Computed values

r2SCAN predicts that orthorhombic Mg<sub>2</sub>InSbN<sub>4</sub> [No. 31] has an isochoric heat capacity (50 K) of 20.0 J/(mol K), an isochoric heat capacity (100 K) of 53.6 J/(mol K), an isochoric heat capacity (200 K) of 111.2 J/(mol K), an isochoric heat capacity (298 K) of 145.6 J/(mol K), an isochoric heat capacity (600 K) of 182.4 J/(mol K) and an isochoric heat capacity (1000 K) of 192.8 J/(mol K).
Experimentally, TiFe (CsCl type, Pm-3m) has a band gap of 0 eV (a metal, no gap) and a Sommerfeld coefficient of 0.18 mJ/(mol K²) (annealed). r2SCAN+DMFT at 600 K with a fixed double counting, paramagnetic gives B2 TiFe (double counting: fixed, bands: r2scan, kelvin: 600) a paramagnet's gap by DMFT of 0.0 eV, a mass enhancement by DMFT of 1.15, an electronic heat capacity coefficient γ by DMFT, per formula unit of 0.9 mJ/(mol K²), a paramagnet's largest lasting local moment along one axis by DMFT of 0.07 μB and a largest instantaneous local moment along one axis by DMFT of 1.58 μB.
PBEsol+DMFT gives Ba2Nb2Se2OF2 [I4/mmm] an electronic heat capacity coefficient γ of 19.881 mJ/(mol K²).
r2SCAN predicts that Hf4FeCu3 [Pmmm] has an energy above hull of 70 meV/atom, a cohesive energy of 5.34 eV/atom, a states at Fermi level of 0.83 per eV per atom, an unenhanced Sommerfeld coefficient of 15.60 mJ/(mol K²), a density of 12.07 g/cm³ and a formation energy with spin-orbit coupling of -0.125 eV/atom.
PBEsol+DMFT predicts that hexagonal Fe<sub>5</sub>Si [No. 189] has an electronic heat capacity coefficient γ of 56.136 mJ/(mol K²).
r2SCAN predicts that orthorhombic Ti<sub>3</sub>C<sub>2</sub>N [No. 71] has an isochoric heat capacity (50 K) of 3.6 J/(mol K), an isochoric heat capacity (100 K) of 25.2 J/(mol K), an isochoric heat capacity (200 K) of 73.8 J/(mol K), an isochoric heat capacity (298 K) of 103.8 J/(mol K), an isochoric heat capacity (600 K) of 135.6 J/(mol K) and an isochoric heat capacity (1000 K) of 144.0 J/(mol K).
PBEsol+DMFT predicts that orthorhombic BaRu<sub>2</sub>P<sub>2</sub> [No. 69] has an electronic heat capacity coefficient γ of 4.305 mJ/(mol K²).
r2SCAN+rVV10 predicts that tetragonal Sr<sub>6</sub>As<sub>3</sub>O<sub>2</sub> [No. 139] has an energy above hull of 72 meV/atom, a cohesive energy of 4.33 eV/atom, a states at Fermi level of 0.50 per eV per atom, an unenhanced Sommerfeld coefficient of 13.0 mJ/(mol K²) and a density of 4.42 g/cm³.
PBEsol+DMFT predicts that monoclinic ZnV<sub>2</sub>Se<sub>4</sub> [No. 12] (+0.5% biaxial strain in the (001) plane) has an electronic heat capacity coefficient γ of 25.396 mJ/(mol K²).
Measurements on Cu2ZnSnSe4 (I-4) find a highest zone-centre phonon of 236 cm⁻¹ (powder, Raman). r2SCAN, harmonic gives kesterite CZTSe (Cu2ZnSnSe4) [No. 82] a vibrational entropy at 298 K by r2SCAN of 306.4 J/(mol K), a highest phonon at Γ without the LO shift by r2SCAN of 225 cm⁻¹, a most imaginary phonon (negative, or 0 if there is none) by r2SCAN of 0 cm⁻¹, a lowest optical phonon at Γ (negative if imaginary) by r2SCAN of 61 cm⁻¹, a mean phonon frequency by r2SCAN of 142 cm⁻¹ and a zero-point energy by r2SCAN of 26.3 meV per atom.
r2SCAN predicts that SrIrSiN [P4/nmm] has an energy above hull of 0.0 meV/atom, a cohesive energy of 5.76 eV/atom, a states at Fermi level of 0.10 per eV per atom, an unenhanced Sommerfeld coefficient of 0.92 mJ/(mol K²), a density of 7.89 g/cm³ and a formation energy with spin-orbit coupling of -1.154 eV/atom.
r2SCAN+rVV10 gives Rb2PaUTe4 [P2/m] an energy above hull of 8 meV/atom, a cohesive energy of 4.26 eV/atom, a states at Fermi level of 0.29 per eV per atom, an unenhanced Sommerfeld coefficient of 5.36 mJ/(mol K²), a density of 6.34 g/cm³ and a formation energy with spin-orbit coupling of -1.170 eV/atom.